{"formula": "rhombohedral Sc₃ZnN", "sg": "No. 167", "xc": "r²SCAN", "modulus of rigidity [GPa]": 76.8, "modulus of elasticity in tension [GPa]": 187, "Poisson ratio": 0.22, "calculated density [g/cm^3]": 4.25, "Ranganathan–Ostoja-Starzewski anisotropy index": 0.04, "bulk/shear modulus ratio": 1.45}
{"formula": "cubic SRO", "lab value": "SrRuO3 (Pnma): band gap 0 eV (a metal, no gap)", "xc": "HSE06", "calculated band gap [eV]": 0.00}
{"formula": "CdZnTeSe", "sg": "R3m", "case": "holes", "xc": "r2SCAN with spin–orbit coupling", "maximum power factor per unit relaxation time (PF/τ) for Seebeck magnitudes ≥ 100 μV/K at 300 K [×10¹⁰ W/(m K² s)]": 3.5}
{"formula": "monoclinic hafnium oxide", "case": "tin interstitial migration, neutral", "xc": "r²SCAN", "remark": "this method missed its lab check", "E_mig for diffusion along [1 0 1] [eV]": 2.16}